Compound; Space group; System; measured; Functional; Remark; Cell volume per atom [Å^3/atom]
triclinic RuIr2O7; P-1; -; -; r2SCAN+rVV10; -; 10.5
VGe2; I4/mmm; -; -; HISS; -; 14.0
monoclinic Fe3CuSb4Te4; Pm; -; -; r2SCAN; not the ground state; 29.5
orthorhombic Hf4Ti4BiAsSb2; Amm2; -; -; HSE06; -; 19.6
tetragonal Bi2O2Se; I4/mmm; -; volume = 18.49 Å³/atom (diffraction); r2SCAN; -; 18.6
rhombohedral Ba2N; R-3m; -; volume = 35.03 Å³/atom (293 K, diffraction); r2SCAN; -; 35.6
monoclinic KNpF5; C2/c; -; -; r2SCAN+U; -; 22.4
trigonal Zr3TiPd12; P-3m1; -; -; r2SCAN; -; 15.7
zinc-blende BeSe; F-43m; +3% biaxial strain in the (001) plane; -; PBEsol; -; 17.5
Hf7Te; Fm-3m; -; -; MACE-MPA-0 (machine-learned potential); -; 21.8
orthorhombic In5Au2SnSb; Imm2; -; -; OFR2; -; 25.8
monoclinic Fe6PtPd; Cm; -; -; MACE-MPA-0 (machine-learned potential); -; 13.0
tetragonal Sr2CBi; I-42d; -; -; r2SCAN+rVV10; -; 29.5
monoclinic AlGaNb2O8; Cm; uniaxial strain ε = -0.5% along [001]; -; PBEsol; -; 12.1
rhombohedral Zr2Ru5Si3; R-3m; -; -; PBEsol; -; 14.1
tetragonal Mn2FeCoAl8; I4/mmm; -; -; PET-OMat-S (machine-learned potential); -; 13.1
cubic BaSrPdAg; F-43m; -; -; MS2; -; 29.2
trigonal La2O2Te; P-3m1; -; La2O2Te (I4/mmm): volume = 22.13 Å³/atom (diffraction); r2SCAN; -; 22.7
triclinic Ag6Mo10O33; P-1; -; volume = 13.71 Å³/atom (diffraction); revPBE; it relaxed far from the starting structure; 20.4
orthorhombic Ti3Nb3Pt2; Pmm2; -; -; r2SCAN+D3(BJ)-ATM; -; 16.4
cubic La3ScO; Pm-3m; -; -; HSE06; -; 27.0
triclinic C16H17NO4S2; P-1; -; -; r2SCAN+rVV10; -; 9.3
monoclinic C18H8Cl2CuI2N2O2; P21/c; -; -; r2SCAN+rVV10; -; 12.9
monoclinic KLi2SbSe3S; Cm; -; -; r2SCAN; -; 26.7